Computed values

| Crystal | Symmetry | Theory | Bulk modulus [GPa] | experiment |
|---|---|---|---|---|
| U2Co3Si | P63/mmc, no. 194 | r2SCAN | 185 | - |
| MoTc2B | Cmcm, no. 63 | r2SCAN | 325 | - |
| Hf2ZnN | P63/mmc, no. 194 | r2SCAN | 154 | - |
| Pb2HgSn3S6 | C2/m, no. 12 | PBEsol | 47 | - |
| SiTe | Cmc21 | r2SCAN+rVV10 | 28 | - |
| Sr3RhIn3Ge2 | P-62m, no. 189 | r2SCAN | 56 | - |
| eitelite Na2Mg(CO3)2 | - | rev-vdW-DF2 | 72 | bulk modulus 68.6 GPa (single crystal, synchrotron single-crystal XRD in a diamond-anvil cell) |
| Ba2PtCuSb2 | P-6m2, no. 187 | MACE-MPA-0 (machine-learned potential) | 49 | - |
| NaHSe (sodium hydrogen selenide) | P21/m, no. 11 | PET-OMat-S (machine-learned potential) | 17 | - |